Compound  Space group  System  Functional  Remark  Result  expt.
AcCoC2  P41  temperature: 300  Boltzmann equation in r²SCAN+rVV10  -  κl,avg (300 K, phonon BTE, r2SCAN) 10.71 W/mK; smallest principal value of the lattice thermal conductivity tensor at 300 K from the Boltzmann transport equation with r²SCAN 9.43 W/mK; ratio of largest to smallest principal lattice thermal conductivity at 300 K from the phonon Boltzmann equation at the r²SCAN level 1.20; mean relative phonon linewidth at 300 K (BTE, r2SCAN) 1.02 %; Wigner coherence term as a fraction of the total lattice thermal conductivity at 300 K (r2SCAN, Boltzmann transport) 1.29 %  -
orthorhombic Ti2TaMoS8  No. 44  -  GFN1-xTB (tight binding)  doubtful: it relaxed to a cell whose proportions differ from the given one's by over 8%  DOS within ~0.4 eV of EF 0.612 states/eV per atom  -
tetragonal ordered ZnSn0.5Ge0.5N2  No. 82  holes  r²SCAN + SOC  The undoped crystal's own electrons and holes change the coefficient by 10 μV/K or more up to 10¹⁸ per cm³ at 900 K, and the second set's often at heavier doping and lower temperature too. Those values hang on the gap, and on giving electrons and holes the same relaxation time. r2SCAN usually makes a gap too narrow. HSE06 gives these bands a gap of 2.03 eV  Seebeck coefficient S at T = 900 K and doping concentration 1e+18 cm⁻³ 772 uV/K; Seebeck coefficient S at T = 900 K and doping concentration 1e+19 cm⁻³ 602 uV/K; Seebeck coefficient S at T = 900 K and doping concentration 1e+20 cm⁻³ 404 uV/K; Seebeck coefficient S at T = 900 K and doping concentration 1e+21 cm⁻³ 212 uV/K  -
tetragonal Ba2Sc2O5  No. 123  under 6 GPa pressure  PBEsol  -  calculated Eg^dir 1.623 eV  -
monoclinic Tl2V3Br8  No. 12  -  r²SCAN+U+rVV10  -  effective mass of electrons 3.00 m0  -
trigonal Ni21Cd5In9Sb7  No. 143  -  r2SCAN  -  modulus of rigidity (G) 32 GPa; E 88 GPa  -
ZrZnIn  Cmmm  -  r2SCAN  -  Im ε_inter at ħω = 3 eV 15; Im ε_inter at ħω = 5 eV 11  -
orthorhombic Cu2SiS3  No. 36  uniaxial [100] strain of -2%  B3LYP  -  calculated Eg^dir 2.937 eV; strain energy 2.268 meV atom⁻¹; uniaxial stress (+ tensile, − compressive) -1.946 GPa  unstrained Cu2SiS3 (Cc): band gap 2.56 eV (powder)
monoclinic KPb(CO3)2  No. 15  -  r2SCAN  -  mean net atomic charge of K from Bader analysis 0.89 e; mean net atomic charge of Pb from Bader analysis 1.76 e; mean net atomic charge of C from Bader analysis 2.36 e; mean net atomic charge of O from Bader analysis -1.23 e  -
orthorhombic Tb2SnS5  No. 55  -  r2SCAN  -  hole effective mass along a 0.61 m0; hole effective mass along the b axis 1.6 m0; hole mass parallel to the c-axis 1.7 m0  -
orthorhombic Ca5Ga2N4  No. 64  -  r2SCAN  -  volume 17.4 Å³ per atom  -
AlGaSSe2  Imm2  -  PBEsol0  doubtful: it includes the strain energy of another functional's geometry  energy relative to the ordered Pmm2 structure 0.574 meV atom⁻¹  -
tetragonal BaLa4Cu5O12  No. 83  -  r²SCAN and HSE06  -  strongest infrared line wavenumber 294 cm⁻¹; infrared intensity IIR of the strongest IR-active phonon 2683 km/mol; total intensity of the IR-active modes 14424 km/mol; largest ωLO among the polar modes 668 cm⁻¹  -
Li2Mo6Se3S3  P-3  -  HSE06  -  calculated electronic band gap 0.43 eV  -
GdGaxSc1−xO3 (x = 0.125)  No. 62  random alloy  r2SCAN  -  energy of mixing 3.3 meV atom⁻¹; interaction parameter Ω 0.152 eV per shared site; total spin moment per atom 0.00 μ_B/atom; mass density 6.81 g cm⁻³; volume in excess of the Vegard's law prediction 0.0 %  -
3C-SiC  No. 216  -  AM05  -  calculated electronic band gap 1.23 eV  band gap 2.3 eV (β, sphalerite, 298 K)
defect chalcopyrite HgGa2Se4  No. 82  -  r²SCAN+rVV10  -  mean net atomic charge of Hg from Bader analysis 0.42 e; mean net atomic charge of Ga from Bader analysis 1.07 e; mean net atomic charge of Se from Bader analysis -0.64 e  -
amorphous Si–Zn–Al–O (23.4 at.% Si, 9.3 at.% Zn, 4.5 at.% Al and 62.8 at.% O)  -  -  r²SCAN+rVV10  a learned potential made the glass  harmonic cV at 100 K 0.260 J g⁻¹ K⁻¹; harmonic cV at 150 K 0.391 J g⁻¹ K⁻¹; harmonic cV at 200 K 0.500 J g⁻¹ K⁻¹; harmonic cV at 250 K 0.589 J g⁻¹ K⁻¹; harmonic cV at 300 K 0.662 J g⁻¹ K⁻¹; harmonic cV at 400 K 0.772 J g⁻¹ K⁻¹  -
monoclinic C16H12N2  No. 14  -  r²SCAN+rVV10  -  calculated electronic band gap 2.42 eV  -
cubic ordered PbHf0.5Ti0.5O3  No. 225  -  r²SCAN+rVV10  -  formation energy -2.78 eV/atom  -
HfZrSnS6  R3  sheet, 1 layer  HSE06+D3  -  cleavage energy Ecl 0.22 J m⁻²  -
monoclinic Co2Si(P2O7)2  No. 15  -  r²SCAN+U  -  Néel point 2.2 K; magnetic ordering temperature in the mean-field approximation 6.6 K; Weiss temperature -4.1 K; bandwidth of the spin-wave dispersion 1.3 meV; maximum magnon velocity 0.37 km s⁻¹  -
Ba2BiZnS5  Cmc21  -  r²SCAN+rVV10  -  N(EF) including spin-orbit coupling 0.56 per eV per atom  -
rhombohedral Ba3YRhO6  No. 167  -  r2SCAN  -  barium 5p occupation number per atom 5.8; DOS-weighted average of E − E_VBM over occupied Ba 5p states -11.71 eV; yttrium 4d occupation number per atom 1.3; DOS-weighted average of E − E_VBM over occupied Y 4d states -3.14 eV; rhodium 4d occupation number per atom 7.4; DOS-weighted average of E − E_VBM over occupied Rh 4d states -2.17 eV  -
rhombohedral La8P3Se4F  No. 166  -  r²SCAN+rVV10  -  lightness in the CIE L*a*b* color space 43; CIE a* -2; CIELAB b* -20; C* 20  -
hexagonal Nb3VTe8  No. 187  -  HSE06  -  calculated electronic band gap 0.00 eV  -
triclinic Ag4TeSe2  No. 1  -  HSE06  -  calculated electronic band gap 0.77 eV  -
Sr2Pd2Ge3  Cmcm  -  r2SCAN  -  unscreened plasma energy of the conduction electrons 2.64 eV; lowest principal unscreened plasma frequency 1.75 eV; lowest bulk plasmon energy 13.24 eV; solar absorptivity of the opaque material 52 %; T_lum (film thickness 10 nm) 35 %; energy width ΔE of the hyperbolic window 0.00 eV  -
Sr2Ir2Si2B  C2/m  -  r2SCAN  -  modulus of rigidity (G) 41.7 GPa; E 104 GPa; Poisson's ratio 0.25; mass density 7.28 g cm⁻³; modulus of hydrostatic compression 62.0 GPa; universal anisotropic index 1.6  -
orthorhombic AgCrSnS4  No. 74  -  r2SCAN  -  volume 20.6 Å³ per atom  -
monoclinic Ti2Ge2O7  No. 12  cell parameters taken from Ti2Si2O7  r2SCAN  doubtful: it relaxed to a cell whose proportions differ from the given one's by over 8%  max. atomic spin moment ms 0.772 Bohr magnetons  -
Cu2MnGeS4  Pmn21  -  r²SCAN and PBEsol+U  -  largest ωLO among the polar modes 391 cm⁻¹  -